Calculated properties

compound; space group; system; theory; result; lab value
half-Heusler titanium nickel stannide (TiNiSn); -; -; DFT (PBEsol); "coefficient of linear expansion at 300 K averaged over the three principal axes 8.467 ppm/°C; mode-averaged Grüneisen parameter at T = 300 K 1.553; Cp at 300 K 69.81 J/(mol K); standard entropy at 298.15 K 86.13 J/(mol K)"; linear thermal expansion coefficient = 10.3 10⁻⁶/K (cubic half-Heusler, 295 K, temperature-dependent powder X-ray diffraction)
MgCu4P2; P42/mnm; -; a learned potential, quasi-harmonic to first order, at constant pressure, on a structure that the potential relaxed and DFT didn't; MLIP-predicted specific heat at constant pressure at 300 K 168.0 J/(mol K); -
tetragonal BeRh2H2; I4/mmm; element: H; PBEsol, harmonic, at constant volume; isochoric heat capacity at T = 298 K from harmonic lattice dynamics (DFT-PBEsol) 91.0 J/(mol K); -
cubic La4As3; I-43d; -; a learned potential, quasi-harmonic to first order, at constant pressure, on a structure that the potential relaxed and DFT didn't; MLIP-predicted specific heat at constant pressure at 300 K 172.2 J/(mol K); -
tetragonal VTiH; P4/nmm; double counting: fixed, kelvin: 600; PBEsol+DMFT at 600 K with a fixed double counting; "magnetic-ion PDOS normalized to the total DOS at the poorer DMFT gap edge (0 when the gap is absent or determined by a wide band) 0.0 %; electronic heat capacity coefficient by DMFT 9.3 mJ/(mol K²)"; -
cubic vanadium monocarbide (VC); -; -; DFT (PBEsol); "coefficient of linear expansion at 300 K averaged over the three principal axes 6.594 ppm/°C; mode-averaged Grüneisen parameter at T = 300 K 1.942; Cp at 300 K 35.72 J/(mol K); standard entropy at 298.15 K 29.20 J/(mol K)"; linear thermal expansion coefficient = 7.3 10⁻⁶/K (B1 (NaCl), MC_x), heat capacity = 7.97 cal/(mol K) (293 K), standard entropy = 27.6 J/(mol K) (298 K)
Nb3W; Fm-3m; -; DFT (PBEsol); "coefficient of linear expansion at 300 K averaged over the three principal axes 6.376 ppm/°C; mode-averaged Grüneisen parameter at T = 300 K 1.732; Cp at 300 K 98.08 J/(mol K); standard entropy at 298.15 K 132.24 J/(mol K)"; -
rock-salt ZrN; Fm-3m; -; PBEsol with the coupling to phonons; γ 2.58 mJ/(mol K²); Sommerfeld coefficient = 2.66 mJ/(mol K²) (nearly stoichiometric composition)
orthorhombic Ti6YCl16; Pnnm; -; PBEsol+DMFT at 600 K; "magnetic-ion PDOS normalized to the total DOS at the poorer DMFT gap edge (0 when the gap is absent or determined by a wide band) 0.0 %; electronic heat capacity coefficient by DMFT 108 mJ/(mol K²)"; -
tetragonal Au2LuSi2; I4/mmm; -; PBEsol, quasi-harmonic to first order, at constant pressure; Cp at 300 K (PBEsol) 120.5 J/(mol K); -
orthorhombic erbium orthophosphate (ErPO4); Cmcm; -; PBEsol, harmonic, at constant volume; isochoric heat capacity at T = 298 K from harmonic lattice dynamics (DFT-PBEsol) 100.8 J/(mol K); -
orthorhombic CaTlI3; Pnma; -; a learned potential, harmonic, at constant volume, on a structure that the potential relaxed and DFT didn't; harmonic heat capacity at 298 K by a learned potential 122.5 J/(mol K); -
zinc-blende ZnSe; F-43m; -; DFT (PBEsol); "coefficient of linear expansion at 300 K averaged over the three principal axes 7.383 ppm/°C; mode-averaged Grüneisen parameter at T = 300 K 0.828; Cp at 300 K 47.54 J/(mol K); standard entropy at 298.15 K 72.28 J/(mol K)"; linear thermal expansion coefficient = 7.6 10⁻⁶/K (zincblende), Grüneisen parameter = 0.75 (high-temperature value, thermal expansion), heat capacity = 49 J/(mol K) (300 K), standard entropy = 71.94 J/(mol K) (α, 298.15 K)
Hf2IrCuSn2; I-42d; element: Sn; r2SCAN, harmonic, at constant volume; harmonic vibrational heat capacity at 298 K calculated with r2SCAN 143.4 J/(mol K); -
CdZnSe2; P3m1; -; DFT (PBEsol); "wavenumber of the lowest-lying optical phonon at the Brillouin zone centre (negative if imaginary) 38.91 1/cm; coefficient of linear expansion at 300 K averaged over the three principal axes 5.424 ppm/°C; α⊥c(300 K) 6.332 ppm/°C; linear thermal expansivity along c at 300 K 3.608 ppm/°C; mode-averaged Grüneisen parameter at T = 300 K 0.584; Cp at 300 K 95.84 J/(mol K)"; -
rock-salt NaBr; Fm-3m; -; DFT (PBEsol); "coefficient of linear expansion at 300 K averaged over the three principal axes 38.71 ppm/°C; mode-averaged Grüneisen parameter at T = 300 K 1.660; Cp at 300 K 51.34 J/(mol K); standard entropy at 298.15 K 85.70 J/(mol K)"; linear thermal expansion coefficient = 41.7 10⁻⁶/K (NaCl structure, 283 K, dilatometer), Grüneisen parameter = 1.672 (rock salt, 300 K), heat capacity = 52 J/(mol K) (298 K), standard entropy = 86.82 J/(mol K) (single crystal, 298.15 K, low-temperature calorimetry)